DFT (r2SCAN) gives gold tin bismuth antimonide (Au6Sn2BiSb3) (space group Amm2, No. 38) a density of 11.68 g/cm³, a mean distance to the nearest neighbour of 2.815 Å, a lattice constant a of 5.727 Å, a lattice constant b of 5.724 Å, a lattice constant c of 17.30 Å and a mean distance from Sb to its 6 nearest neighbours of 2.855 Å.

r²SCAN+rVV10 gives ZnZrTe3 (space group Pm) a density of 5.93 g/cm³, an energy above competing phases of 27 meV/atom, a cohesive energy of 3.86 eV/atom and a states at Fermi level of 0.08 per eV per atom.

r²SCAN+U+rVV10 gives potassium hexachlorotungstate(IV) (space group C2/m, No. 12) a density of 3.36 g/cm³.

DFT (r2SCAN) predicts that Zr6C4NO (space group C2/m) has a density of 6.781 g/cm³, a mean distance to the nearest neighbour of 2.290 Å, a lattice constant a of 5.722 Å, a lattice constant b of 9.928 Å, a lattice constant c of 5.720 Å and a β of the conventional cell of 109.5 °.

DFT (r2SCAN) gives Ta5TiCN5 (space group P3m1, No. 156) a density of 13.36 g/cm³, a mean distance to the nearest neighbour of 2.207 Å, a lattice constant a of 2.950 Å, a lattice constant c of 17.06 Å and a mean distance from the Ti site to its 6 nearest neighbours of 2.191 Å.

DFT (r2SCAN) gives copper iron nitride (CuFe5N4) (space group Cmc21, No. 36) a density of 6.00 g/cm³, an energy above competing phases of 85 meV/atom, a cohesive energy of 4.68 eV/atom and a states at Fermi level of 0.22 per eV per atom.

a learned potential predicts that a-Se52S28Si20 has a density of 2.887 g/cm³, a number density of 31.239 atoms/nm³ and a mean coordination of 2.405.

DFT (r2SCAN) gives La2HgO2S2 (space group C2/m, No. 12) a density of 5.80 g/cm³, an energy above competing phases of -8 meV/atom and a cohesive energy of 5.39 eV/atom.

a learned potential predicts that a-Mg0.64Si0.36OxNy (N/(N+O) = 0.08) has a density of 2.807 g/cm³, a number density of 84.111 atoms/nm³ and a mean coordination of the cations of 4.554.

r²SCAN+rVV10 predicts that a-La2O3-TiO2-Y2O3 (39.3 mol% La2O3 and 8.9 mol% Y2O3, balance TiO2) (remark: a learned potential made the glass) has a density of 5.42 g/cm³.

DFT (r2SCAN) gives La4NdRu4As2P2O6 (space group I4/mmm, No. 139) a density of 6.94 g/cm³ and a states at Fermi level of 0.263 per eV per atom.

DFT (r2SCAN) gives ZrNiGe (space group Pnma) a density of 7.927 g/cm³, a mean distance to the nearest neighbour of 2.520 Å, a lattice constant a of 6.559 Å, a lattice constant b of 3.880 Å, a lattice constant c of 7.327 Å and a mean distance from Zr to its 16 nearest neighbours of 3.052 Å. As measured, ZrNiGe (Pnma) has a = 6.553, b = 3.883, c = 7.36 Å (quoted from experiment, on the paper's own axes).

DFT (r2SCAN) gives MgMnAlS4 (space group Imma) (remark: elastically unstable) a density of 2.91 g/cm³.

DFT (r2SCAN) predicts that Sr4AsBiO (space group I4mm, No. 107) has a density of 5.156 g/cm³, a mean distance to the nearest neighbour of 2.790 Å, a lattice constant a of 4.909 Å, a lattice constant c of 17.38 Å and a mean distance from the As site to its 9 nearest neighbours of 3.374 Å.

hybrid DFT (HSE06) gives calcium magnesium lead phosphide (CaMgPb2P4) (space group P2221, No. 17) (m/n superlattice, m = 2, n = 2) a density of 4.396 g/cm³, a mean distance to the nearest neighbour of 2.623 Å, a lattice constant a of 6.229 Å, a lattice constant b of 11.83 Å, a lattice constant c of 6.179 Å and a mean distance from Mg to its 4 nearest neighbours of 2.600 Å.

DFT (r2SCAN) predicts that Sr2AlS3 (space group P21) has a density of 3.12 g/cm³ and a cohesive energy of 4.60 eV/atom.

DFT (PBEsol) predicts that SnHfS2Se2 (space group C2, No. 5) has a density of 5.296 g/cm³, a mean distance to the nearest neighbour of 2.547 Å, a lattice constant a of 7.313 Å, a lattice constant b of 7.313 Å, a lattice constant c of 7.098 Å and a β of the conventional cell of 120.9 °.

DFT (r2SCAN) predicts that lithium zinc germanide (LiZn2Ge) (space group Fm-3m, No. 225) has a density of 5.64 g/cm³, an energy above competing phases of 216 meV/atom, a cohesive energy of 2.09 eV/atom and a states at Fermi level of 0.37 per eV per atom.

a learned potential predicts that a-Ge39S36.6Se24.4 has a density of 3.572 g/cm³, a number density of 36.253 atoms/nm³ and a mean coordination of 2.754.

DFT (r2SCAN) gives Co8Ir (space group I4/mmm) a density of 10.77 g/cm³, a cohesive energy of 4.98 eV/atom and a states at Fermi level of 0.71 per eV per atom.

r²SCAN+rVV10 gives a-Al2O3-SiO2-Y2O3 (30.5 mol% SiO2 and 6.8 mol% Y2O3, balance Al2O3) (remark: a learned potential made the glass) a density of 3.21 g/cm³.

DFT (r2SCAN) predicts that thallium cadmium oxide (Tl4CdO3) (space group R-3m, No. 166) has a density of 9.70 g/cm³, an energy above competing phases of 9 meV/atom and a cohesive energy of 3.04 eV/atom.

r²SCAN+D4 gives trigonal GST a density of 6.01 g/cm³ and an energy above competing phases of 20 meV/atom. Experiment gives it a density of 6.441 g/cm³ (trigonal, X-ray density).

DFT (r2SCAN) gives BaAc2ThGeS3 (space group P4/mmm, No. 123) a density of 7.00 g/cm³, an energy above competing phases of 14 meV/atom, a cohesive energy of 5.45 eV/atom and a states at Fermi level of 0.37 per eV per atom.